First-principles data

[DFT-r2SCAN] Pt4Ru (I4/m, tetragonal): net magnetization = 0.11 T, degree of spin polarisation at the Fermi energy = 23 %
[DFT-r2SCAN] BaEu2V2O8 (R-3m): net magnetization = 0.89 T
[DFT-r2SCAN] PtNi (Cmmm, orthorhombic): net magnetization = 0.52 T, degree of spin polarisation at the Fermi energy = -58 % [experiment: Ni0.5Pt0.5 (alloy, Fm-3m): saturation moment per atom 0.22 μB (average moment per atom)]
[DFT-r2SCAN] AlGaPdBa (R3m, rhombohedral): net magnetization = 0.076 T, degree of spin polarisation at the Fermi energy = 33 %